Calculated properties

rhombohedral CaPbTe2 (calcium lead telluride) (R-3m); r2SCAN+rVV10; density 6.25 g/cm³; energy above competing phases 25 meV/atom; cohesive energy 3.76 eV/atom
Hf3CoRu2 (P4/mmm); r²SCAN; interband ε2 (3 eV) 19; interband ε2 (5 eV) 14
Mg5S2Se2Te (R3m); r2SCAN+D3(BJ); volume 26 Å³ per atom
orthorhombic ZnScInSe3 (zinc scandium indium selenide) (Cmcm); r2SCAN+rVV10; mean Bader basin volume (Zn) 13.1 Å³; mean Bader basin volume (Sc) 10.8 Å³; mean Bader basin volume (In) 27.2 Å³; mean Bader basin volume (Se) 31.1 Å³
tetragonal K2ScH5 (potassium scandium hydride) (P4/mmm); vdW-DF3-opt1; volume 19 Å³ per atom
cubic Laves phase Co2Zr; r²SCAN; net magnetic moment 0.7 μB per atom
orthorhombic LaGaSe2 (lanthanum gallium selenide) (Pmc21); r2SCAN+rVV10; electron mass (along a) 0.37 m_e; electron mass (along b) 0.89 m_e; electron mass (along c) 1.5 m_e
tetragonal BInNa2O4 (I-4); GGA-PBEsol; bulk modulus 87 GPa
trigonal YCo2P2 (yttrium cobalt phosphide) (P-3m1); HSE; density of states within about 0.4 eV of the Fermi level 0.438 states/eV per atom
rhombohedral SrZrN2 (strontium zirconium nitride) (R-3m); GGA-PBEsol (remark: doubtful: the gap is so narrow that the bands may be inverted); hole mass (harmonic mean over directions) 0.408 m_e
tetragonal intermetallic Ca2PdPt3Ga4 (P-4m2); r²SCAN; interband ε2 (0.5 eV) 109; interband ε2 (0.75 eV) 69; interband ε2 (1 eV) 41; interband ε2 (1.25 eV) 31; interband ε2 (1.5 eV) 26; interband ε2 (2 eV) 13
cubic Fe2HfSb (iron hafnium antimonide) (Fm-3m); r²SCAN; states at the Fermi level per eV per atom of its element (Fe 3d) 0.41; states at the Fermi level per eV per atom of its element (Hf 5d) 0.11; states at the Fermi level per eV per atom of its element (Sb 5s) 0.009; states at the Fermi level per eV per atom of its element (Sb 5p) 0.088
tetragonal Zr2MnGe2 (zirconium manganese germanide) (P4/mbm); r²SCAN; states at the Fermi level 0.62 per eV per atom
CaF2 (Fm-3m); r²SCAN; highest phonon frequency 475 cm-1; highest longitudinal phonon frequency at gamma 475 cm-1; mean phonon frequency 259 cm-1; Debye temperature of the mean phonon frequency 497 K; widest phonon gap 0 cm-1; zero point energy 48.2 meV/atom [experiment: zone-centre LO phonon 482 cm⁻¹, Debye temperature 508 K (calorimetric, low-temperature heat capacity)]
Ca2TeSe (R-3m), neutral Se vacancy, Se-rich; r2SCAN+rVV10; formation energy 5.2 eV
cubic LaPt2(110)/tetragonal RuO2(100) stack; r2SCAN+rVV10; work of separation 3.25 J/m²; shortest distance across 2.16 Å; contact potential -3.16 eV
monoclinic NaY2RuO6 (sodium yttrium ruthenium oxide) (P21/c); r²SCAN; mean Bader charge (Na) 0.86 e; mean Bader charge (Y) 2.25 e; mean Bader charge (Ru) 2.11 e; mean Bader charge (O) -1.24 e
monoclinic C6H4Au2Cl6N2S2 (C2/c); r2SCAN+rVV10 shifted to the HSE06 gap; calculated onset above band gap 0.12 eV; onset of direct absorption at 10 per μm 3.56 eV; direct absorption at 589 nm 0.00 per μm; efficiency of an ideal solar cell 0.5 μm thick by direct absorption 9.3 %
InGa3Se4 (P63mc), at 600 K; r2SCAN+rVV10; lattice thermal conductivity (a) 7.4 W/(m K); lattice thermal conductivity (b) 7.4 W/(m K); lattice thermal conductivity (c) 0.36 W/(m K)
CaBiS2Cl (C2/m); r2SCAN + SOC; r2SCAN gap with the coupling 1.88 eV
amorphous Ga0.26Ge0.29Si0.14Te0.31; r2SCAN with HSE06's shift (remark: a learned potential made the glass; this method failed a lab check: Tauc gap, between like materials); calculated Tauc gap 0.686 eV
monoclinic FMoO2 (Cm); r2SCAN+U; net magnetic moment 0.0 μB per atom
Sn4C5 (I4/m); SCAN (remark: doubtful: it includes the strain energy of another functional's geometry); formation energy 1.8 eV per atom
monoclinic RaN (radium nitride) (C2/m); r2SCAN+rVV10; energy above hull 27 meV/atom; cohesive energy 3.73 eV/atom; density 7.57 g/cm³; formation energy with spin-orbit coupling -0.502 eV/atom
orthorhombic Ca2CoCuN2 (calcium cobalt copper nitride) (Pmmm), neutral Cu-on-Ca antisite defect, 24-atom cell, from the pure elements; r2SCAN+rVV10 (remark: doubtful: it includes the strain energy of another functional's geometry); formation energy 4.1 eV
trigonal Ba5Ta4O15 (barium tantalum oxide) (P-3m1), (10-10) slab, terminated by half a plane of O over Ba2TaO2; r²SCAN; calculated gap at face 3.49 eV
trigonal CsNpVI6 (cesium neptunium vanadium iodide) (P312); r2SCAN+U+rVV10; density 4.50 g/cm³
tetragonal ordered Ta0.5Nb0.5Ir (P4/mmm); r²SCAN; colour CIELAB (L*) 78; colour CIELAB (a*) -3; colour CIELAB (b*) -6; colour CIELAB (C*) 6
tetragonal Al2Se2Te (I41md), Te-on-Al antisite defect; r2SCAN+rVV10 with HSE06 band edges (remark: further charges may be stable); zero phonon line (electron capture at charge 0) 1.93 eV; relaxation energy (electron capture at charge 0) 0.56 eV; mean phonon energy (electron capture at charge 0) 22 meV; lower bound on the Huang Rhys factor (electron capture at charge 0) 25.2; classical barrier to nonradiative capture (electron capture at charge 0) 0.84 eV; emission peak if radiative (electron capture at charge 0) 1.37 eV
monoclinic intermetallic WNi2Rh6 (C2/m); r²SCAN; elastic constant (C44) 173 GPa; elastic constant (C55) 117 GPa; elastic constant (C66) 174 GPa; elastic constant (C15) 33.9 GPa; elastic constant (C25) -5.9 GPa; elastic constant (C35) -45.4 GPa
orthorhombic intermetallic Pd5CuAu6 (Immm); r²SCAN; absorption of a small sphere in water (400 to 700 nm) 20 μm²/μm³; absorption of a small sphere in water (700 to 1350 nm) 5.3 μm²/μm³
rhombohedral YHfAs2 (yttrium hafnium arsenide) (R-3m); r²SCAN; resistivity times mean free path along worst axis 16.4 ×10⁻¹⁶ Ω m²